formula, symmetry, system, method, remark, result, experiment
SrLaNiO4, Cmmm, -, DFT-r2SCAN, -, average volume per atom 13 Å³ per atom, -
Ba3In2O3Se3, "Imm2, No. 44", -, LAK, -, direction-averaged hole mass mh (harmonic mean) 0.678 m₀, -
Ti(SCN)2Cl2, P2/c, -, r2SCAN+D4, without LO-TO splitting, highest optical phonon frequency at Γ 2144 cm^-1, -
CdMg2P2, "P3m1, No. 156", -, DFT-PBE, -, total magnetic moment per atom 0.0 Bohr magnetons per atom, -
GaAlN2, P4/mmm, -1% uniaxial strain along [001], DFT-PBEsol, -, length of lattice vector a 2.936 Å; unit-cell edge length c 4.101 Å; density ρ 5.856 g/cm3; average distance from each atom to its closest neighbor 2.051 Å; shortest Al nearest-neighbour distance 2.051 Å; distance from aluminum to the furthest atom in its first coordination sphere 2.076 Å, -
B1 CNb, -, -, DFT-PBEsol, -, electron-phonon resistivity at 300 K 18 micro-ohm cm, resistivity = 50 μΩ cm (before irradiation)
CsMnCrTe2, I-4m2, -, r2SCAN+rVV10, -, largest atomic magnetic moment 4.16 μ_B; magnetic polarization J 0.00 T; energy of the lowest non-ferromagnetic order relative to the ferromagnetic state -430 meV per magnetic atom, -
EuP2Ru2, "I4/mmm, No. 139", -, DFT-r2SCAN, -, largest atomic magnetic moment 6.79 μ_B; magnetic polarization J 0.92 T; unsigned degree of spin polarisation at EF 34 %; energy of the lowest non-ferromagnetic order relative to the ferromagnetic state 7 meV per magnetic atom, -
CrB-type BaPb, "Cmcm, No. 63", -, PET-OMAD-S (machine-learned potential), -, "Voigt–Reuss–Hill shear modulus 11.32 GPa; Young's modulus (Voigt–Reuss–Hill average) 28.98 GPa; ν (Hill average) 0.280; aggregate compressional wave velocity VP 2.281 km/s; speed of sound (shear waves, polycrystal) 1.261 km/s; elastic Debye temperature θD 122.1 K", -
HfSi2, "Cmcm, No. 63", on the lattice of TiSi2, DFT-PBEsol, -, electronic density of states near the Fermi level (within about 0.2 eV) 0.181 states/eV per atom, -
AuZr2, "I4/mmm, No. 139", -, DFT-r2SCAN, -, ΔEf -0.5 eV atom⁻¹, -
CMo2Ta, "I4/mmm, No. 139", -, DFT-r2SCAN, -, ΔEf -0.3 eV atom⁻¹, -
OsP4Si2, "Cmc2_1, No. 36", -, DFT-r2SCAN, -, density ρ 5.34 g/cm3; ΔE vs. competing phases 71 meV atom⁻¹; E_coh per atom 4.77 eV atom⁻¹, -
Sr2FeSnO6, R-3, -, r2SCAN+U, -, density ρ 5.96 g/cm3; ΔE vs. competing phases 55 meV atom⁻¹; DOS at the Fermi level 0.16 per eV per atom, -
GaO12Te3Tl2, "R-3m, No. 166", -, DFT-r2SCAN, -, ΔEf -1.1 eV atom⁻¹, -
AgCl4K3, "Pm-3m, No. 221", -, DFT-PBEsol, doubtful, direction-averaged hole mass mh (harmonic mean) 0.956 m₀, -
AgScS2, P-3m1, -, G₀W₀@r2SCAN (with r2SCAN's spin-orbit coupling added), -, calculated G0W0+SOC direct band gap 2.35 eV; calculated difference between the direct and fundamental band gaps (G0W0+SOC) 0.25 eV, -
NaMoSe2, P-1, no spin, DFT-r2SCAN, -, calculated minimum vertical gap between the valence and conduction bands 0.86 eV, -
S10Sc7U2, "Pm, No. 6", -, r2SCAN+rVV10, -, density ρ 5.08 g/cm3; ΔE vs. competing phases 26 meV atom⁻¹; E_coh per atom 5.90 eV atom⁻¹; DOS at the Fermi level 0.55 per eV per atom, -
NaN3, R-3m, started as R3m, vdW-DF-C09, -, structural energy difference relative to the R-3m form 0.04 meV atom⁻¹, -
cubic Li3Sb, -, -0.75% uniaxial strain along [111], HSE06@PBE, -, calculated Eg (direct) 3.060 eV, "Li3Sb (Fm-3m): smallest direct gap = 3.1 eV (film, optical)"
AlCTa3, "Pm-3m, No. 221", -, optB88-vdW, -, average volume per atom 16 Å³ per atom, -
alpha-ILiO3, -, -, DFT-HSE06, -, calculated band gap 4.7 eV, band gap = 4.43 eV (experimental indirect gap at room temperature)
In2TeSe, P63mc, "sheet, 2 layers", PBEsol+D3, -, cleavage energy Ecl 0.4 J m⁻², -
ClNNb, "Pmmn, No. 59", -, r2SCAN+rVV10, -, density ρ 4.51 g/cm3; ΔE vs. competing phases 26 meV atom⁻¹; E_coh per atom 5.70 eV atom⁻¹; DOS at the Fermi level 0.25 per eV per atom, -
Mo2Ta, "I4/mmm, No. 139", -, DFT-r2SCAN, -, "electronic density of states near the Fermi level (within about 0.2 eV) 0.403 states/eV per atom; ⟨vF⟩ 8.135 10⁵ m/s; direction-averaged ωp 6.947 eV; bare in-plane plasma frequency ωp,ab 7.181 eV; unscreened plasma frequency along c 6.454 eV; product of resistivity and electron mean free path, averaged over directions 9.273 10⁻¹⁶ Ω m²", -
F6LiRb2Sc, "P4/mmm, No. 123", -, DFT-r2SCAN, -, average volume per atom 15 Å³ per atom, -
HfNiS2, "P3m1, No. 156", "temperature: 600, doping: 21", DFT-r2SCAN, -, two-signed Seebeck coefficient at 600 K 0 uV/K, -
CaO2Pb, "C2/c, No. 15", -, DFT-r2SCAN, -, average volume per atom 16 Å³ per atom, -
rock-salt CZr, "Fm-3m, No. 225", at 16 GPa, DFT-PBE, without LO-TO splitting, highest optical phonon frequency at Γ 475 cm^-1, "CZr (Fm-3m) at ambient pressure: zone-centre TO phonon = 13 THz (zone-centre optical mode, TO and LO not distinguished)"
Be4FeSi, "F-43m, No. 216", -, DFT-PBE, -, calculated minimum vertical gap between the valence and conduction bands 0.88 eV, -
La3Te4, I-43d, -, r2SCAN+rVV10, -, density ρ 6.84 g/cm3; ΔE vs. competing phases 1 meV atom⁻¹; E_coh per atom 5.11 eV atom⁻¹; DOS at the Fermi level 0.89 per eV per atom, -